compound & method & conventional cell volume [Å³] \\
\hline
Ru7B3 (hexagonal Ru7B3, P63mc, 20 atoms per cell, X-ray diffraction) & experiment & 228 \\